First-principles data

gallium(III) phosphide, defect pair of tellurium substituting for phosphorus and the gallium vacancy / r2SCAN / (+1/0) CTL above the VBM -0.01 eV / (0/−1) CTL above the VBM 0.36 eV / (−1/−2) CTL above the VBM 0.62 eV
ruthenium zinc phosphide (Ru2ZnP) in P4/mmm / rev-vdW-DF2 / cell volume per atom 13.0 Å³ per atom
ordered K1.5Na0.5S in Ibam / r2SCAN+rVV10 / average QTAIM charge of K 0.78 e / average QTAIM charge of Na 0.82 e / average QTAIM charge of S -1.58 e
chromium titanium selenide (Cr2TiSe4) in Cm / r2SCAN (remark: metallic, and in good metals electrons carry most of the heat) / B/G ratio 1.87 / longitudinal wave speed cL 4.59 km/s / transverse sound velocity 2.56 km/s / average acoustic velocity 2.85 km/s / Debye temp. 311 K / minimum phonon thermal conductivity 0.73 W/(m K)
intermetallic CaYAu2 in P4/mmm / r2SCAN / nearest-neighbour Y–Au distance 3.04 Å / nearest-neighbour Ca–Au distance 3.21 Å
C10H7BrClNO in P-1 / r2SCAN+rVV10 / principal EFG component Vzz at the O site 13.2 ×10²¹ V/m² / EFG asymmetry parameter η at the O site 0.13 / O quadrupolar coupling constant CQ (absolute value) 8.15 MHz / highest nuclear quadrupole resonance frequency of oxygen 2.44 MHz / principal EFG component Vzz at the N site -8.28 ×10²¹ V/m² / EFG asymmetry parameter η at the N site 0.01
Sc3RhB2 in Cm / r2SCAN / theoretical VBM–CBM gap 0.00 eV
FeSi2 in Fm-3m / HSE06 / lowest optical-branch frequency at the BZ center (negative for an imaginary mode) 275.8 cm⁻¹
Cu2V3Sb(PO4)6 in P1 / r2SCAN+U / ωp 0.25 eV / r.m.s. Fermi speed 0.27 ×10⁵ m/s / ρλ 236 ×10⁻¹⁶ Ω m² / ħω_p,min 0.15 eV / maximum Drude plasma frequency 0.32 eV / resistivity–mean free path product along the best axis 141 ×10⁻¹⁶ Ω m²
intermetallic Y4TlIn3 in P4/mmm / r2SCAN / interband contribution to ε2 at 3 eV 10 / interband contribution to ε2 at 5 eV 6.4
potassium yttrium indium sulfide (K4Y3InS8) in R-3m / r2SCAN+rVV10 / in-plane (ab) electron effective mass 0.26 mₑ / electron effective mass along c 1.0 mₑ
strontium nickel zinc germanide (Sr2NiZn3Ge4) in P-4m2 / r2SCAN / CIELAB lightness L* 75 / a* 1 / b* coordinate in CIELAB colour space -4 / chroma in the CIE L*a*b* colour space 4
Cu3Al in Pmmm / r2SCAN / Cu 3d projected DOS at the Fermi level (states/eV per Cu atom) 0.089 / Al 3p projected DOS at the Fermi level (states/eV per Al atom) 0.32
VMoFe2As4 in Pm / PBEsol / magnetic moment per atom 0.56 Bohr magnetons per atom
ordered CaMg1.5Zn0.5 in R-3m / AM05 / lowest optical-branch frequency at the BZ center (negative for an imaginary mode) 83.81 cm⁻¹
intermetallic RhInCu2 in Pmm2 / r2SCAN+SOC / cell volume per atom 14.4 Å³ per atom
magnesium zinc oxide (MgZn2O3) in I-4m2, +1% biaxial strain in the (110) plane / LDA / cell volume per atom 11.6 Å³ per atom
Ga4SiO8 in C2/m / r2SCAN / phononic thermal conductivity κph parallel to the crystallographic a axis at room temperature from the BTE at the r2SCAN level 7.60 W/(m K) / phonon thermal conductivity along b at room temperature from r²SCAN Boltzmann transport calculations 16.29 W/(m K) / c-axis lattice thermal conductivity at room temperature from the Boltzmann transport equation with r2SCAN 9.79 W/(m K) / phonon mean-free-path at a normalised accumulated thermal conductivity of 0.5 at room temperature (Peierls–Boltzmann equation, r²SCAN) 37.4 nm / directionally averaged lattice thermal conductivity κl at room temperature for a monoisotopic composition (Peierls–Boltzmann equation, r2SCAN) 11.43 W/(m K) / relative weight of four-phonon processes in the scattering of heat-conducting phonons at room temperature (r2SCAN Boltzmann transport) 5.5 %
intermetallic Ti3Cu2 in I4/mmm / HSE06 (remark: without LO-TO splitting) / ω_max(Γ) 286 cm⁻¹
zirconium trisulphide in Cmcm, hydrogen interstitial, in the growth that favours it most / r2SCAN+rVV10 with HSE06 band edges (remark: further charges may be stable) / energy of defect formation with the Fermi level at the gap centre 1.40 eV
rubidium actinium neptunium oxide (Rb3AcNp2O9) in P-3m1 / r2SCAN+U / magnetic moment per atom 0.00 Bohr magnetons per atom
sodium neodymium oxide (NaNdO2) in R-3m, at 9 GPa / PBEsol / a-axis lattice constant 3.427 Å / c-axis length 15.64 Å / ρ_calc 6.239 g/cm3 / average nearest-neighbor distance ⟨dNN⟩ 2.342 Å / minimum distance from O to its nearest neighbors 2.312 Å / first-shell O bond distance (max.) 2.430 Å
uranium rhenium boride (UReB3) in P63/mmc, +0.8% uniaxial strain along [11-20] / MACE-MPA-0 (machine-learned potential) / cell volume per atom 11.5 Å³ per atom [experiment: unstrained UReB3 (P63/mmc): volume 11.40 Å³/atom (diffraction)]
intermetallic Sr2GaSn3 in Cm / r2SCAN / product of resistivity and electron mean free path along the least favourable axis 133 ×10⁻¹⁶ Ω m²
Ca2IrPtZn in Imm2 / r2SCAN / average QTAIM atomic volume of Ca 13.6 Å³ / average QTAIM atomic volume of Ir 28.9 Å³ / average QTAIM atomic volume of Pt 28.7 Å³ / average QTAIM atomic volume of Zn 17.6 Å³
MgPd2Sn in Fm-3m, spin-orbit: if heavy / Ziman's formula (on r2SCAN's electron-phonon coupling, with PBEsol's spin-orbit correction) / phonon-limited TCR at room temperature (r2SCAN, including any SOC correction) 0.344 % per K
Er2Ni2In in P4/mbm / r2SCAN / G 41.9 GPa / E 109 GPa / Poisson's ratio ν 0.31 / ρ_calc 9.87 g/cm3 / bulk modulus 93.5 GPa / universal elastic anisotropy (AU) 0.40
zirconium iridium nitride (Zr4Ir2N) in Fd-3m / r2SCAN / g(EF) 0.74 per eV per atom
intermetallic Sr2CaRh in Cmcm / r2SCAN+rVV10 / Rh 4d PDOS per atom integrated over occupied states 9.1 / centroid of the occupied Rh 4d PDOS (EF = 0) -1.66 eV
intermetallic VAl2W3 in P4/mmm / r2SCAN / lowest optical-branch frequency at the BZ center (negative for an imaginary mode) 103.0 cm⁻¹
francium sodium sulfide (FrNaS) in P4/nmm / r2SCAN+rVV10 / principal EFG component Vzz at the S site 0.47 ×10²¹ V/m² / EFG asymmetry parameter η at the S site 0.00 / S quadrupolar coupling constant CQ (absolute value) 0.795 MHz / highest nuclear quadrupole resonance frequency of sulfur 0.398 MHz
titanium germanide (TiGe) in P4/mmm / r2SCAN / mean density of states in a window of roughly ±0.2 eV centred on EF 0.670 states/eV per atom